[HSE06+D3] Cl4GaI5Sn3 in P-3: V/N = 35.6 Å^3/atom
[r2SCAN] BaRuIn4 in Pmma: V/N = 25.9 Å^3/atom
[SevenNet-l3i5 (machine-learned potential)] rhombohedral Al4C3 in R-3m: V/N = 11.7 Å^3/atom; vs expt.: volume = 11.42 Å³/atom (diffraction)
[LDA] ScSn2 in Cmcm: V/N = 22.1 Å^3/atom
[PET-OMAD-S (machine-learned potential)] AgCo2S4 in Fd-3m: V/N = 15.8 Å^3/atom
[r2SCAN] CuAs2O4 in P42/mbc: V/N = 14.9 Å^3/atom; vs expt.: volume = 14.69 Å³/atom (diffraction)
[PBEsol] B4Ta3 in Immm, uniaxial [001] strain of +1.5%: V/N = 10.3 Å^3/atom; vs expt.: unstrained B4Ta3 (Immm): volume = 10.30 Å³/atom (diffraction)
[r²SCAN+rVV10] Cl2ILa2N in C2/m: V/N = 27.9 Å^3/atom
[r²SCAN+U] K2Mn2O3 in P2_1/c: V/N = 15.9 Å^3/atom
[r2SCAN] As2K4O16U3 in P2_1/c: V/N = 16.7 Å^3/atom
[r2SCAN] LiSr4CuNi2N4 in Cmmm, no spin: V/N = 17.2 Å^3/atom
[r2SCAN] Ca2NiO4 in I4/mmm, spins alternating (001) planes: V/N = 11.4 Å^3/atom
[r2SCAN] ScHfZr2N in P4/mmm: V/N = 18.8 Å^3/atom
[r²SCAN+U] Mg2O9V4 in C2/c: V/N = 9.9 Å^3/atom
[r²SCAN0] ν-dysprosium orthoborate: V/N = 10.9 Å^3/atom
[r2SCAN] AuIrNi2 in P4/mmm: V/N = 13.3 Å^3/atom
[r²SCAN+U] AlGeO10Ru2Sr2 in Pc: V/N = 12.8 Å^3/atom
[r2SCAN] BaLaSi2 in Cmcm: V/N = 29.7 Å^3/atom
[MACE-MPA-0+D3(BJ) (machine-learned potential)] AlBiLiO6Sc in R3: V/N = 11.1 Å^3/atom
[r²SCAN+SOC] Al6Ge2Ru in P-62m: V/N = 16.4 Å^3/atom
[PBEsol] CuLaPtY in Amm2: V/N = 22.7 Å^3/atom
[PBEsol] diantimony trisulfide in P2_1/m: V/N = 26.4 Å^3/atom; vs expt.: Sb2S3 (Pnma): volume = 24.38 Å³/atom (293 K, diffraction)
[r2SCAN] CrPa2Si2 in C2/m, spin polarization neglected: V/N = 18.5 Å^3/atom
[LDA] L12 GeMn3: V/N = 11.2 Å^3/atom
[r2SCAN] Na3AsF6 in P21/c: V/N = 13.1 Å^3/atom
[r2SCAN] Ga2NbTi3 in P-3m1: V/N = 16.1 Å^3/atom
[r2SCAN] Ba3Sc4O9 in R-3: V/N = 14.4 Å^3/atom
[r²SCAN+U+rVV10] Cl6Cs2HgMn in Fm-3m: V/N = 27.8 Å^3/atom
[HSEsol] Ba31CaN32SiTi7 in P1: V/N = 20.1 Å^3/atom
[r2SCAN] CsKNa2Se2 in P4mm: V/N = 31.6 Å^3/atom
[r2SCAN] AlLa2O6Rh in Fm-3m: V/N = 11.5 Å^3/atom
[PBEsol] Zr3Bi2Ga in Cmcm: V/N = 23.1 Å^3/atom